First-principles data

V$_6$O$_5$F$_{19}$ [Cm, No. 8]
functional: r2SCAN+U+rVV10 and HSE06
elastic tensor component C$_{46}$: 0.6 GPa

SrZnSi [P6$_3$/mmc, No. 194]
functional: DFT (r2SCAN)
average interband ε₂ between 800 and 2500 nm: 8.2

Ti2Mo2Ni [I4/mmm]
functional: DFT (r2SCAN)
shear modulus: 88.4 GPa
elastic modulus: 230 GPa
Poisson's ratio (μ): 0.30
crystal density: 7.78 g/cm3
inverse volume compressibility: 195 GPa
universal elastic anisotropy index: 0.24

PbSnO3 [C2/m], +1.5% biaxial strain in the (001) plane, other dimensions held
functional: revPBE0
theoretical smallest direct gap: 3.985 eV
expt.: unstrained PbSnO3 (Fd-3m): band gap 2.8 eV (powder, UV-vis diffuse reflectance)

AgCo$_2$GaF$_8$ [C2/m, No. 12]
functional: r2SCAN+U
mean combined spin moment of each Co atom and the polarization it induces: 3 μB

Pd$_4$Ag$_3$Sb [I4/mmm, No. 139]
functional: DFT (r2SCAN)
unscreened plasma frequency: 5.41 eV
RMS Fermi velocity: 7.77 ×10⁵ m/s
figure of merit ρ$_{0λ}$: 13.5 ×10⁻¹⁶ Ω m²
smallest intraband plasma frequency: 4.74 eV
highest plasma frequency ω$_p$ in any direction: 5.72 eV
electrical resistivity times electron mean free path (ρ·λ) for transport along the best axis: 11.9 ×10⁻¹⁶ Ω m²

PtAgNi$_2$Al$_4$ [Amm2, No. 38]
functional: MACE-MPA-0 (machine-learned potential)
formation energy from the elements: -0.55 eV per atom

LaMgAg$_2$In$_2$ [P-3m1, No. 164]
functional: DFT (r2SCAN)
unscreened plasma frequency: 4.71 eV
RMS Fermi velocity: 5.85 ×10⁵ m/s
figure of merit ρ$_{0λ}$: 13.8 ×10⁻¹⁶ Ω m²
smallest intraband plasma frequency: 4.22 eV
highest plasma frequency ω$_p$ in any direction: 4.94 eV
electrical resistivity times electron mean free path (ρ·λ) for transport along the best axis: 13.0 ×10⁻¹⁶ Ω m²

KSmIn2Br6 [R3]
functional: r2SCAN+rVV10
formation energy from the elements: -1.52 eV per atom

Mg$_2$NbO$_2$F$_3$ [Imm2, No. 44]
functional: DFT (r2SCAN)
crystal density: 4.38 g/cm3
signed distance to the hull of all other phases (positive above): 18 meV per atom
E$_{coh}$: 5.61 eV per atom

Mn3Co3Ge2Si [P-62m]
functional: DFT (r2SCAN)
formation energy from the elements: -0.34 eV per atom

C$_3$H$_{10}$CaCl$_2$N$_2$O$_4$ [P-1, No. 2]
functional: r2SCAN + spin-orbit coupling
valence-band spin splitting Δ$_v$: 0.00 meV
spin-splitting parameter α of the valence band: 0.00 eV Å
spin splitting Δ$_{CB}$: 0.00 meV
SOC-induced spin-splitting parameter α (conduction band): 0.00 eV Å

HfZrPtS6 [Cm]
functional: TASK
theoretical band-gap energy: 1.62 eV

Sr$_2$PuBr$_6$ [C2/m, No. 12]
functional: hybrid DFT (HSE06)
theoretical smallest direct gap: 1.46 eV

Ag$_2$MgSiSe$_4$ [I-42m, No. 121]
functional: r2SCAN and r2SCAN+rVV10
electronic contribution to the dielectric constant: 6.26
lattice contribution to the permittivity ε$_{latt}$: 2.26
refraction index: 2.50
Δn: 0.141
below-bandgap Fresnel reflectance: 0.184
α$_{el}$: 30.2 Å³ per formula unit

Ce$_2$Zn$_5$Pb [Cmcm, No. 63]
functional: DFT (r2SCAN)
μ_0M_s: 0.15 T
electron spin polarisation at ε$_F$: 32 %